How well do first-principles methods describe NiAs-type PtSn (P63/mmc)?

Density
- calculated, DFT (r2SCAN): 12.84 g/cm³
- calculated, DFT (PBE): 12.47 g/cm³
- calculated, rev-vdW-DF2: 12.69 g/cm³
- calculated, r2SCAN+rVV10: 12.95 g/cm³
- calculated, DFT (PBEsol): 13.01 g/cm³
- measured: 13.18 g/cm³ (niggliite, nickeline group)

Volume
- calculated, revPBE: 21.11 Å³/atom
- calculated, AM05: 19.95 Å³/atom
- calculated, DFT (PBEsol): 20.03 Å³/atom
- calculated, hybrid DFT (HSE06): 20.16 Å³/atom
- calculated, BLYP: 22.27 Å³/atom
- calculated, LAK: 21.09 Å³/atom
- calculated, DFT (r2SCAN): 20.3 Å³/atom
- calculated, optB86b-vdW: 20.45 Å³/atom
- calculated, DFT (LDA): 19.6 Å³/atom
- calculated, PBE0: 20.15 Å³/atom
- calculated, revPBE+D3: 19.91 Å³/atom
- calculated, TM: 19.95 Å³/atom
- calculated, r2SCAN+D4: 20.11 Å³/atom
- calculated, r2SCAN0: 19.84 Å³/atom
- measured: 19.78 Å³/atom (diffraction)

Superconducting temperature
- calculated, Eliashberg theory (on r2SCAN's linear response, with PBEsol's spin-orbit correction), by isotropic Eliashberg theory: 0 K
- calculated, DFT (r2SCAN): 0 K
- calculated, PBEsol with spin–orbit coupling: 0 K
- measured: 0.37 K (B8_1)

Melting point
- calculated, PET-MAD, by thermodynamic integration, by a universal potential: 1486 K
- calculated, DFT (PBEsol): 1405 K
- measured: 1268 °C, or 1541 K (congruent)
- measured: 1300 °C, or 1573 K
- measured: 1281 °C, or 1554 K (thermal analysis)

Formation energy
- calculated, vdW-DF-cx: -0.559 eV/atom
- calculated, MS2: -0.583 eV/atom
- calculated, LAK: -0.545 eV/atom
- calculated, MACE-MPA-0 (a learned potential that was trained on PBE), at its own relaxed structure and not DFT's: -0.591 eV/atom
- calculated, HSEsol: -0.713 eV/atom
- calculated, DFT (LDA): -0.597 eV/atom
- calculated, RPBE: -0.546 eV/atom
- calculated, DFT (r2SCAN): -0.607 eV/atom
- calculated, r2SCANh: -0.656 eV/atom
- calculated, PET-OMat (a learned potential that was trained on PBE), at its own relaxed structure and not DFT's: -0.581 eV/atom
- calculated, r2SCAN+SOC: -0.568 eV/atom
- calculated, DFT (PBEsol): -0.6 eV/atom
- calculated, hybrid DFT (HSE06): -0.713 eV/atom
- calculated, PET-MAD-S 1.6 (machine-learned potential): -0.606 eV/atom
- measured: -117 kJ/mol, or -0.607 eV/atom (formation enthalpy, NiAs type, 298 K)

Lattice constant c
- calculated, MS2: 5.433 Å
- calculated, HSE06+D3: 5.41 Å
- calculated, r2SCAN0: 5.451 Å
- calculated, DFT (r2SCAN): 5.478 Å
- calculated, DFT (PBEsol): 5.441 Å
- calculated, DFT (PBE): 5.511 Å
- calculated, vdW-DF2: 5.72 Å
- calculated, r2SCAN+D3: 5.456 Å
- calculated, hybrid DFT (HSE06): 5.47 Å
- calculated, DFT (LDA): 5.405 Å
- calculated, r2SCAN+D4: 5.463 Å
- calculated, PBE0: 5.472 Å
- calculated, rev-vdW-DF2: 5.491 Å
- calculated, PBE+D3: 5.467 Å
- measured: 5.428 Å (diffraction)
- measured: 5.439 Å (NiAs type (B8), X-ray diffraction)
- measured: 5.432 Å (niggliite)
- measured: 5.44 Å (NiAs type (B8))

Band gap
- calculated, MS2: 0.00 eV
- calculated, TPSS: 0.00 eV
- calculated, SOGGA: 0.00 eV
- calculated, DFT (r2SCAN): 0.00 eV
- calculated, HISS: 0.00 eV
- calculated, rev-vdW-DF2: 0.00 eV
- calculated, rVV10: 0.00 eV
- calculated, MS-B86bl: 0.00 eV
- calculated, hybrid DFT (HSE06): 0.00 eV
- calculated, DFT (PBEsol): 0.00 eV
- calculated, r2SCAN+SOC: 0.00 eV
- calculated, AM05: 0.00 eV
- calculated, BEEF-vdW: 0.00 eV
- calculated, DFT (LDA): 0.00 eV
- measured: 0 eV (B8_1, a metal, no gap)

Lattice constant a
- calculated, DFT (r2SCAN): 4.139 Å
- calculated, SCAN: 4.113 Å
- calculated, optB86b-vdW: 4.15 Å
- calculated, optB88-vdW: 4.181 Å
- calculated, DFT (PBEsol): 4.124 Å
- calculated, PBE0: 4.124 Å
- calculated, hybrid DFT (HSE06): 4.122 Å
- calculated, DFT (LDA): 4.092 Å
- calculated, BLYP: 4.277 Å
- calculated, MS2: 4.153 Å
- calculated, AM05: 4.118 Å
- calculated, LAK: 4.21 Å
- calculated, DFT (PBE): 4.184 Å
- calculated, r2SCAN+D3: 4.115 Å
- measured: 4.1 Å (NiAs type)
- measured: 4.104 Å (NiAs type, 298 K)
- measured: 4.11 Å (NiAs type (B8))

Heat capacity at 300 K
- calculated, DFT (PBEsol): 49.76 J/(K mol PtSn)
- calculated, PET-OMAD-S (machine-learned potential): 49.26 J/(K mol PtSn)
- measured: 50.2 J/(mol K) (heat capacity, 298.15 K)